Calculated properties

r2SCAN+rVV10 run on SnF₄ (space group I4/mmm, No. 139), temperature: 300 K finished: κ_L along a in a single 100 nm grain = 6.9 W m-1 K-1, lattice thermal conductivity along the b axis within a single 100 nm grain = 6.9 W m-1 K-1, grain-interior phonon thermal conductivity parallel to c at 100 nm grain size = 1.9 W m-1 K-1
DFT (r2SCAN) run on InScMgS₄ (space group Imma, No. 74), temperature: 300 K finished: κ_L along a in a single 100 nm grain = 4.0 W m-1 K-1, lattice thermal conductivity along the b axis within a single 100 nm grain = 4.3 W m-1 K-1, grain-interior phonon thermal conductivity parallel to c at 100 nm grain size = 3.7 W m-1 K-1
DFT (r2SCAN) run on Ba4AuIn2 (space group I4/mmm) finished: saturation magnetic polarisation J_s = 0.027 T, spin polarization P at the Fermi energy = 2 %
DFT (r2SCAN) run on Ga₂Cu₉Sc (space group R3̄m, No. 166) finished: absolute value of the nuclear quadrupole coupling constant of gallium = 4.48 MHz, highest-frequency Ga NQR line = 2.24 MHz
r2SCAN+rVV10 run on PbLa₂Sb (space group Cmcm, No. 63) finished: Drude plasma energy ħΩ_p = 2.17 eV, r.m.s. Fermi speed = 3.33 ×10⁵ m/s, ρλ = 39.5 ×10⁻¹⁶ Ω m², lowest plasma frequency ω_p = 1.72 eV, maximum Drude plasma frequency = 2.81 eV, electrical resistivity times electron mean free path (ρ·λ) for transport along the best axis = 24.3 ×10⁻¹⁶ Ω m²
DFT (PBEsol) run on Cd2SSe, sheet finished: heat of formation = -0.4 eV atom⁻¹
r2SCAN+U run on Fe₁₀OF₁₉ (space group Amm2, No. 38) finished: magnetic moment per atom = 0.0 μ_B/atom
DFT (r2SCAN) run on La3CoIn3Sn2 (space group P-62m) finished: lanthanum electric field gradient (V_zz) = -3.83 ×10²¹ V/m², EFG asymmetry (La) = 0.48, absolute value of the nuclear quadrupole coupling constant of lanthanum = 19.1 MHz, highest-frequency La NQR line = 4.00 MHz, cobalt electric field gradient (V_zz) = 7.07 ×10²¹ V/m², EFG asymmetry (Co) = 0.00
r2SCAN-L run on SnNi₂La₂SiN₂ (space group P4mm, No. 99), 1:1 superlattice finished: near-Fermi-level density of states (DOS, window half-width ≈ 0.4 eV) = 0.422 states/eV per atom
HSE06 + spin-orbit coupling run on CuAgS (space group Cmcm, No. 63) finished: S_a (undoped, 600 K) = 378 μV/K, S_a (undoped, 900 K) = 94 μV/K, Seebeck tensor component S_cc at 600 K without doping = -776 μV/K, Seebeck tensor component S_cc at 900 K without doping = -614 μV/K
r2SCAN+rVV10 run on UAc₂Na₃Se₆ (space group C2/m, No. 12) finished: saturation magnetic polarisation J_s = 0.10 T
r2SCAN+rVV10 run on Bi₂AuSr (space group Cmcm, No. 63) finished: DOS at the Fermi level (SOC included) = 0.35 per eV per atom
DFT (r2SCAN) run on Rb2TiCl6 (space group P-3m1) finished: static relative permittivity = 8
hybrid DFT (HSE06) run on In₂Rh₄NiMg (space group P4/mmm, No. 123) finished: calculated band gap = 0.0 eV
DFT (r2SCAN) run on CoNiP6 (space group C2/m) finished: mean imaginary part of the interband dielectric function from 800 to 2500 nm = 9.8
r2SCAN+U run on CrMnRbF₆ (space group P312, No. 149) finished: energy above the convex hull = 8 meV/atom, ρ_calc = 3.31 g/cm3; vs experiment: CrMnRbF6 (cubic, Fd-3m): density 3.76 g/cm³ (pycnometry)
r2SCAN+rVV10 run on La₄Sb₃S (space group P2/c, No. 13) finished: cell volume per atom = 32 Å^3/atom
r2SCAN with HSE06 band edges run on chalcopyrite SnMgP₂, Sn on the Mg site (SnMg), under the most favorable growth conditions for the defect finished: formation energy E_f of the defect with charge +2 for a Fermi level at the top of the valence band = -1.38 eV, formation energy E_f of the defect with charge 0 for a Fermi level at the top of the valence band = 1.67 eV, formation energy E_f of the defect with charge -1 for a Fermi level at the top of the valence band = 4.01 eV, formation energy E_f of the defect with charge -2 for a Fermi level at the top of the valence band = 5.98 eV, formation energy E_f of the defect with charge -3 for a Fermi level at the top of the valence band = 8.70 eV
r2SCAN+rVV10 run on GaCdAgTe₃ (space group Cm, No. 8), (0 1 0) facet finished: surface ionization potential = 5.3 eV
DFT (r2SCAN) run on GaRuNiZr (space group F4̄3m, No. 216) finished: ρ_calc = 8.99 g/cm3
DFT (r2SCAN) run on Zn₁₇MgLa (space group R3m, No. 160) finished: CIE L* = 89, CIE 1976 a* coordinate = -1, b* value = -1, CIE 1976 a,b chroma = 1
r2SCAN+U run on MoTl₂RbF₆ (space group P2₁/c, No. 14) finished: magnetic moment per atom = 0.3 μ_B/atom
r2SCAN+rVV10 run on ordered NaI₀.₈Cl₀.₂ (space group I4/mmm, No. 139) finished: heat of formation = -1.6 eV atom⁻¹
DFT (r2SCAN) run on Cd₅S₂Se₂Te (space group R3m, No. 160) finished: heat of formation = -0.7 eV atom⁻¹
MACE-MPA-0 (machine-learned potential) run on Cd₂AgY₃ (space group P3̄m1, No. 164) finished: cell volume per atom = 26 Å^3/atom
r2SCAN+rVV10 run on PdY₆Br₁₀ (space group P1̄, No. 2) (remark: without LO-TO splitting) finished: highest-frequency Γ mode without LO–TO splitting = 222 cm-1
RPA+ on r2SCAN's orbitals run on zincblende GaSb, interstitial In (Inᵢ) diffusion, q = +1 (remark: r2SCAN's gap at that k-point is only 0.25 eV in one structure, and the RPA is unsure at small gaps) finished: energy barrier for migration in three dimensions = 1.35 eV
DFT (r2SCAN) run on BeTiGe (space group P6₃/mmc, No. 194), spin-orbit: if heavy finished: electrical resistivity of a square nanowire 8 nm wide at 300 K (r2SCAN, with any SOC correction) = 44.1 μΩ-cm
DFT (PBEsol) run on PdSrH₆ (space group R3̄m, No. 166) (remark: without LO-TO splitting) finished: highest-frequency Γ mode without LO–TO splitting = 1973 cm-1
DFT-LDA run on Cs2AgInCl6 double perovskite (space group Fm-3m) finished: lattice constant a = 10.193 Å; vs experiment: a = 10.47 Å (cubic double perovskite (elpasolite), 300 K, powder XRD)
hybrid DFT (HSE06) run on DyTlTe₂ (space group R3̄m, No. 166), holes in the valence band finished: maximum PF/τ at 300 K = 1.9 ×10¹⁰ W/(m K² s), maximum PF/τ at 600 K = 5.1 ×10¹⁰ W/(m K² s), maximum PF/τ at 900 K = 9.4 ×10¹⁰ W/(m K² s)
MACE-MPA-0 (machine-learned potential) run on CrCoS₂Br₂, 2D slab, uniaxial Δa/a_0 = +2% at fixed transverse dimensions, with a the shortest lattice vector finished: strain energy per atom = 2.761 meV/atom, σ_2D (uniaxial, tensile positive) = 1.677 N/m